Values from experiment

| composition | unit cell volume, experimental |
|---|---|
| NdNbO4 (I41/a, 24 atoms per cell, diffraction) | 327.2 Å³, or 13.63 Å³ per atom |
| Ag2H3C6SClO4 (P21/c, 68 atoms per cell, 295 K, diffraction) | 853.2 Å³, or 12.55 Å³ per atom |
| Sc2O2S (P63/mmc, Z = 2) | 134.3 Å³, or 13.43 Å³ per atom |
| LaF3 (P-3c1, 24 atoms per cell, diffraction) | 328.6 Å³, or 13.69 Å³ per atom |
| UO2 (Fm-3m, Z = 4) | 163.5 Å³, or 13.62 Å³ per atom |
| SmBS3 (Pna21, Z = 4, 298 K, diffraction) | 390.7 Å³, or 19.53 Å³ per atom |
| GdFe3B4O12 (P3121, 60 atoms per cell, 90 K, diffraction) | 593.7 Å³, or 9.90 Å³ per atom |
| U2PbSe5 (P21/c, Z = 4, diffraction) | 822.3 Å³, or 25.70 Å³ per atom |
| Cu4P2O9 (Pnma, 60 atoms per cell, single crystal, 293 K, single-crystal X-ray diffraction) | 678.7 Å³, or 11.31 Å³ per atom |
| Tb2Ti2O7 (Fd-3m, 88 atoms per cell) | 1045 Å³, or 11.88 Å³ per atom |
| LaAgP4O12 (P21/c, Z = 4, diffraction) | 972.1 Å³, or 13.50 Å³ per atom |
| Rb2CaH4 (I4/mmm, 14 atoms per cell, diffraction) | 300 Å³, or 21.43 Å³ per atom |
| C7H5Cl6OSb (P21/m, 40 atoms per cell, 123 K, diffraction) | 662.9 Å³, or 16.57 Å³ per atom |
| Pt3Te4 (trigonal layered mitrofanovite, R-3m, hexagonal axes, Z = 3, single crystal, hexagonal setting, synchrotron X-ray diffraction) | 488.1 Å³, or 23.24 Å³ per atom |
| Na2TiFeP3O12 (P213, Z = 4, diffraction) | 951.9 Å³, or 12.52 Å³ per atom |
| C9H6FeO8 (P-1, Z = 2, 100 K, diffraction) | 566.8 Å³, or 11.81 Å³ per atom |
| MnCu2Al (Fe3Si type (L2_1), Fm-3m, Z = 4) | 206.4 Å³, or 12.90 Å³ per atom |
| CeC2 (C11, CaC2 type, I4/mmm, 6 atoms per cell) | 97.05 Å³, or 16.18 Å³ per atom |
| Li2ZnGe (cubic, F-43m, Z = 4, single crystal, 298 K, single-crystal X-ray diffraction) | 229.6 Å³, or 14.35 Å³ per atom |
| CaAuAs (hexagonal, P63/mmc, 6 atoms per cell, powder XRD) | 131.8 Å³, or 21.96 Å³ per atom |
| Ca4Zn2Cu3P5 (P63/mmc, 28 atoms per cell, diffraction) | 524.1 Å³, or 18.72 Å³ per atom |
| Al4Si2C5 (15R, R-3m, hexagonal axes, 33 atoms per cell, X-ray diffraction) | 367.1 Å³, or 11.12 Å³ per atom |
| YCo5 (P6/mmm, 6 atoms per cell, diffraction) | 83.27 Å³, or 13.88 Å³ per atom |
| Fe3C (ε, P6322, 8 atoms per cell) | 85.71 Å³, or 10.71 Å³ per atom |
| GdAlO3 (Pnma, 20 atoms per cell, powder XRD) | 206.6 Å³, or 10.33 Å³ per atom |
| LiFeO2 (α, ordered tetragonal, I41/amd, Z = 4, annealed at 570 C) | 144.2 Å³, or 9.01 Å³ per atom |
| CsSnI3 (cubic perovskite, Pm-3m, 5 atoms per cell, 446 K) | 240.5 Å³, or 48.11 Å³ per atom |
| EuGa2 (Imma, 12 atoms per cell, diffraction) | 269 Å³, or 22.42 Å³ per atom |
| InMg (L1_0 (AuCu type), P4/mmm, 2 atoms per cell) | 45.98 Å³, or 22.99 Å³ per atom |
| CaMoO4 (scheelite type, I41/a, Z = 4) | 311.9 Å³, or 12.99 Å³ per atom |
| NaInSe2O6 (Pnma, Z = 4, 200 K, diffraction) | 570.1 Å³, or 14.25 Å³ per atom |
| CdSbS2Cl (Pnma, Z = 4, 293 K, diffraction) | 476 Å³, or 23.80 Å³ per atom |